- HgCr2S4 (space group Fd-3m): r²SCANh Cr spin magnetic moment ms 2.85 μ_B; vs experiment: ordered moment = 2.7 μB (for Cr, give or take 0.1, at 1.5 K, by neutron diffraction, on a powder)
- ZnCr2O4 (space group Fd-3m): MS2 Cr spin magnetic moment ms 2.36 μ_B
- Cr2GeC MAX phase (space group P63/mmc): MS2 Cr spin magnetic moment ms 1.94 μ_B
- Cr7C3 (space group Pnma): MS2 Cr spin magnetic moment ms 0.53 μ_B
- rhombohedral CrF3 (space group R-3c): RPBE Cr spin magnetic moment ms 2.38 μ_B; vs experiment: ordered moment = 3 μB (rhombohedral VF3 type, for Cr, neutron diffraction)